Task: estimate the hybrid DFT (HSE06) result for the point defect Ag_Ti in rutile TiO₂ in No. 136.
Answer: zero-phonon line energy E_ZPL for capture of a hole by the defect with charge -3 1.86 eV, reorganization energy for hole capture by the q = -3 defect 0.78 eV, mean phonon energy E_ph for capture of a hole by the -3 charge state 76 meV, Huang–Rhys factor S (lower bound, hole capture, q = -3) 10.2, classical barrier ΔE_b for non-radiative hole capture in the -3 charge state 0.38 eV and luminescence peak if a centre of charge -3 captures a hole radiatively 1.08 eV

Q: What does BEEF-vdW give for the (100) surface of VNbO4 in Cmm2 (9.9 Å film)?
A: The net magnetization is 0.22 Bohr magnetons per atom.

Q: What does hybrid DFT (HSE06) give for a (10-10)-oriented Cd₅ZnTe₆ surface in No. 157 (13.6-Å-thick slab)?
A: The computed min. direct gap is 2.175 eV.

Task: estimate the DFT (PBEsol) result for La₄Pt₂Pd₂AsP₃ in No. 44.
Answer: formation energy per atom -1.35 eV per atom

Task: estimate the r2SCANh result for Bi₈In₇AlO₂₄ in No. 1.
Answer: mean atomic volume 13.9 Å³ per atom

Q: What does DFT (r2SCAN) give for NiAs-type MnSb?
A: The reflectance at 450 nm is 47 %, the reflectance at 550 nm is 52 %, the reflectance at 633 nm is 56 % and the reflectance at 650 nm is 57 %.

Task: estimate the DFT (r2SCAN) result for La₄ZnIn in No. 12.
Answer: bulk resistivity times mean free path along the axis where the product is largest 28.1 ×10⁻¹⁶ Ω m² and transport spin polarization P_t 11 %

Q: What does DFT (r2SCAN) give for KMnO₄ in No. 62?
A: The elastic stiffness constant C11 is 33.9 GPa, the elastic stiffness constant C12 is 18.9 GPa, the elastic stiffness constant C13 is 13.4 GPa, the elastic stiffness constant C22 is 29.6 GPa, the elastic stiffness constant C23 is 8.9 GPa and the elastic stiffness constant C33 is 43.2 GPa.

Q: What does DFT (r2SCAN) give for Ru₃PtGa₄ in No. 47?
A: The formation energy per atom is -0.45 eV per atom.

Task: estimate the HSE06+D3 result for RhSb3 in Im-3.
Answer: formation energy per atom -0.57 eV per atom
When it is measured, the formation enthalpy is -140 kJ/mol (by direct synthesis calorimetry).

Task: estimate the r2SCAN+D3(BJ) result for SbPO₂F₆ in No. 2.
Answer: CBM effective mass 0.97 m_0

Task: estimate the DFT (r2SCAN) result for Mg2Au4ZnSn in R-3m.
Answer: optical dielectric constant (real part, 633 nm) -24 and imaginary dielectric function ε_2(633 nm) 25